1. LiCoF4 (P21/c): r2SCAN+U V/N 11 A^3/atom; vs measured: volume 10.65 Å³/atom (diffraction)
2. RbOH (Cmc21): HSE06 calculated direct gap Eg^dir 5.46 eV
3. Zr2TaNbN4 (P-6m2): r2SCAN incompressibility 297 GPa
4. CoO2H (Pnnm): HSE06 calculated direct gap Eg^dir 3.89 eV
5. CrV2Se3 (P63/mcm): r2SCAN highest magnetic moment on any atom 3.56 Bohr magnetons, volume magnetization μ0M 0.42 T, magnitude of the spin polarization at the Fermi level 100 %, FM stabilisation energy against the most favourable competing order -150.8 meV per magnetic atom
6. CsClO4·H2O (P21): r2SCAN+rVV10 mass density 3.14 g/cc, E_coh per atom 3.21 eV per atom
7. half-Heusler TiPdGe, at 5 gigapascals: PBEsol lowest q = 0 optical phonon frequency ν_opt (minus sign if imaginary) 220.8 cm-1, Tr(κL)/3 at room temperature 33.27 W/m-K, orientation-averaged phonon thermal conductivity at room temperature for isotopically pure material 35.37 W/m-K
8. WTiC2 (Pmm2): r2SCAN incompressibility 284 GPa